orthorhombic ZrPd2Zn [Pmmn]
functional: r2SCAN
CIELAB lightness L*: 77
colour parameter a*: 0.00
b*: 2
chroma C*: 2

hexagonal SrPt3ZnB [P6/mmm]
functional: r2SCAN
unscreened plasma energy of the conduction electrons: 4.78 eV
smallest principal Drude plasma energy ħω_p: 3.92 eV
energy of the lowest plasmon mode: 13.04 eV
LSPR quality factor −ε′/ε″ (λ = 633 nm): 0.43
total solar absorptance of an opaque surface: 40 %
T_vis of a 10 nm film: 29 %

BaTaF7 [Pa-3]
functional: r2SCAN
largest phonon frequency in the Brillouin zone: 651 cm^-1
highest LO phonon frequency at Γ: 651 cm^-1
average phonon frequency: 283 cm^-1
Debye temperature from the mean phonon frequency: 544 K
width of the largest phonon bandgap: 83 cm^-1
zero-point vibrational energy (ZPVE): 52.7 meV atom⁻¹

trigonal KLiRuCl6 [P-31c]
functional: r2SCAN+rVV10
effective valence band density of states (300 K): 7.5e+20 per cm³
ΔE to next VB (same spin): 0.00 eV
energy separation between the spin-up and spin-down valence-band maxima: 0.57 eV

LiAg3Ni2O6 [C2/m]
functional: r2SCAN+U
volume per atom: 10.9 Å^3/atom

tetragonal LaW2Ge2C [P4/mmm]
functional: r2SCAN
optical reflectivity R at 450 nm: 41 %
optical reflectivity R at 550 nm: 53 %
optical reflectivity R at 633 nm: 51 %
optical reflectivity R at 650 nm: 51 %

MgIn5S8 [F-43m]
functional: r2SCAN
remark: metallic, and in good metals electrons carry most of the heat
K/μ: 3.76
compressional wave velocity: 4.54 km s⁻¹
transverse elastic wave velocity v_t: 2.01 km s⁻¹
average sound speed v_avg: 2.27 km s⁻¹
Debye temperature T_D: 237 K
κ_ph,min: 0.59 W/(m K)

monoclinic BaGeSiS4 [P21/m], Si-on-Ge antisite, defect formation energy minimized over growth conditions
functional: r2SCAN+rVV10 with HSE06 band edges
remark: further charges may be stable
E_f(q = +2, E_F = E_VBM): -0.69 eV
E_f(q = 0, E_F = E_VBM): 1.41 eV

Pnma CaZrO3(001) on P-4m2 InGaP2(100) [zincblende (110)]
functional: r2SCAN+rVV10
interface separation energy: 1.33 J/m²
smallest cross-interface atomic separation: 1.89 Å
interface dipole barrier: -1.58 eV

trigonal Cu3Pb3Se5Te [P3m1]
functional: HSE06
remark: doubtful: it includes the strain energy of another functional's geometry
ΔE_f: -0.22 eV atom⁻¹

cubic GAG [Ia-3d], Al/Gd site exchange, charge: 0
functional: r2SCAN
site-exchange energy for two neighboring atoms: 3.71 eV

alpha-elemental boron [R-3m]
functional: GW (G0W0@r2SCAN)
theoretical band gap: 2.14 eV
experimental value: B (phase not stated): band gap 1.6 eV (298 K, indirect)

melt-quenched amorphous Ti0.5Zr0.35Ta0.15O2.075
functional: r2SCAN+rVV10
remark: a learned potential made the glass
dielectric constant (electronic part): 5.16
zero-frequency dielectric constant: 27.1

tetragonal Hg2GeSe4 [I-4]
functional: HSE06+SOC
thermopower S (undoped, T = 600 K): -696 uV/K
thermopower S (undoped, T = 900 K): -462 uV/K

trigonal BaIrSiO6 [P312]
functional: PBEsol
remark: doubtful
lowest q = 0 optical phonon frequency ν_opt (minus sign if imaginary): 85.03 cm^-1

tetragonal CaCo2BP [I4mm]
functional: r2SCAN
Co 3d orbital occupancy per atom: 7.9
barycentre of the filled part of the Co 3d band referenced to the Fermi energy: -2.41 eV
B 2p orbital occupancy per atom: 2.7
barycentre of the filled part of the B 2p band referenced to the Fermi energy: -3.52 eV
P 3p orbital occupancy per atom: 4.0
barycentre of the filled part of the P 3p band referenced to the Fermi energy: -4.54 eV

monoclinic Ni4SiGe3 [Pm], (010) biaxial strain, ε = +3%
functional: PBEsol
remark: doubtful
energy relative to the unstrained structure: 9.451 meV atom⁻¹

ilmenite NiTiO3 [R-3]
functional: PBEsol
remark: not the ground state
net magnetization: 0.40 μB/atom
experimental value: saturation moment per atom 0.446 μB (in a saturating field, 1.5 K, pulsed-field magnetisation)

orthorhombic RbCuUS3 [Cmcm], (100) slab, outermost layer RbCuUS3, subsurface RbCuUS3
functional: r2SCAN
outward relaxation of surface U atoms relative to the slab center: -0.24 Å
outward relaxation of surface Rb atoms relative to the slab center: 0.06 Å
outward relaxation of surface Cu atoms relative to the slab center: -0.59 Å

rhombohedral Cs3Rb3MgF8 [R-3m]
functional: r2SCAN
Cs 5p orbital occupancy per atom: 5.9
cesium 5p band centre (filled states only, valence band top at zero): -5.40 eV
Rb 4p orbital occupancy per atom: 6.0
rubidium 4p band centre (filled states only, valence band top at zero): -7.65 eV
F 2p orbital occupancy per atom: 5.9
fluorine 2p band centre (filled states only, valence band top at zero): -0.66 eV

Na2SrSbF [P4/mmm], on the lattice of Na2SrBiF
functional: HSE06
theoretical E_g (direct): 1.635 eV

tetragonal TbCoGa4Ge [P4/mmm]
functional: r2SCAN
ΔE_f: -0.41 eV atom⁻¹

NaInTe2 [P-4m2]
functional: PBEsol
remark: doubtful
one-third of the trace of the high-frequency dielectric tensor: 6.740
polarization-averaged long-wavelength refractive index: 2.596

monoclinic PbGe(PO4)2 [C2/c], evaluated at temperature T = 300 K
functional: r2SCAN
lattice thermal conductivity κ_L in the a direction: 1.0 W/(m K)
b-axis lattice thermal conductivity: 2.0 W/(m K)
LTC along the c-axis: 1.5 W/(m K)